Calculated properties

Mg2Ir5Si3 in Cmc21 was studied in DFT (r2SCAN), where its volume equals 14.4 Å³ per atom.

Within rev-vdW-DF2, Li2Cs2As in I4/mmm is found to have a volume of 47.1 Å³ per atom.

L12 FeNi3 in Pm-3m ((001)-plane biaxial strain: +2.4%) was studied in hybrid DFT (HSE06), where its volume equals 11.5 Å³ per atom. Measurements on unstrained FeNi3 (Pm-3m) find a volume of 11.14 Å³/atom (diffraction).

Within DFT (r2SCAN), YbFeIn2 in Cmcm is found to have a volume of 21.9 Å³ per atom.